With r2SCAN+rVV10, we obtain for BiSe6Y3 [P21/m, No. 11] an average Y Bader charge of 1.96 e, an average Bi Bader charge of 1.22 e and an average Se Bader charge of -1.19 e.
With r2SCAN + SOC, we obtain for Co3MnTi2 [P63/mmc, No. 194] an orbital moment of Co for c-axis magnetisation of 0.083 μ_B and a m_orb(Co) for M ∥ a of 0.070 μ_B.
With r2SCANh, we obtain for aluminium tribromide [P21/c, No. 14] a theoretical smallest valence-to-conduction band separation at the same k-point of 5.43 eV.
With r²SCAN, we obtain for the (1 0 0) surface plane of Mo5O16Te [Pma2, No. 28] an E_surf of 0.56 J/m2.
Calculations on Ga3Al3P4Sb2 [P3m1] (on the lattice of Ga3Al3P4As2) with PBEsol yield a Hill shear modulus of 33.37 GPa, a Young's modulus (Voigt–Reuss–Hill average) of 89.70 GPa, a C11 of 140.0 GPa, a C12 of 74.45 GPa, a C13 of 64.54 GPa and a C33 of 177.2 GPa.
Calculations on TlPb2LaBr8 [P2/m] with r2SCAN+rVV10 yield a mean Bader atomic volume of thallium of 31.9 Å³, a mean Bader atomic volume of lead of 26.0 Å³, a mean Bader atomic volume of lanthanum of 21.9 Å³ and a mean Bader atomic volume of bromine of 41.6 Å³.
Calculations on As2Sc3Se [Immm, No. 71] with OFR2 yield an E_form of -1.64 eV atom⁻¹.
With HSE06, we obtain for LiV2O4 [R-3m] a theoretical smallest valence-to-conduction band separation at the same k-point of 0.41 eV.
As measured, La2O5Pd2 (P42/m) has a volume of 14.05 Å³/atom (diffraction). With r²SCAN, we obtain for La2O5Pd2 [P42/m, No. 84] an atomic volume of 14.1 Å3/atom.
With r²SCAN, we obtain for Ag2ZnScF7 [Imm2] a theoretical energy band gap of 2.38 eV.
Calculations on Ca3In4Ni8 [P63mc, No. 186] with r²SCAN yield a first-neighbor distance r(Ni–Ni) of 2.38 Å, a d_NN(Ni–In) of 2.54 Å and a d_NN(Ca–Ni) of 3.13 Å.
With r²SCAN, we obtain for AlAu4La2Si3 [P-4m2, No. 115] a d_NN(Au–Si) of 2.49 Å, a d_NN(Au–Al) of 2.56 Å and a d_NN(La–Si) of 3.29 Å.
Calculations on VGe2 [Fddd] with r²SCAN yield an E_form of -0.10 eV atom⁻¹.
Calculations on La8CSe4S3 [R-3m] with r2SCAN+rVV10 yield a shear modulus G of 44.1 GPa, an elastic modulus of 112 GPa, a Poisson's ratio of 0.27, a ρ of 6.07 g/cm^3, a modulus of hydrostatic compression of 80.5 GPa and an elastic anisotropy index Aᵁ of 1.5.
Calculations on FNa2S2V [C2/m, No. 12] with HSE06 yield an E_form of -1.87 eV atom⁻¹.
With r2SCAN+rVV10, we obtain for F6GeSi [Fmmm, No. 69] (remark: has imaginary modes) a most negative vibrational frequency of the lattice of -125 1/cm, a largest phonon frequency in the Brillouin zone of 841 1/cm and a highest LO phonon frequency at Γ of 841 1/cm.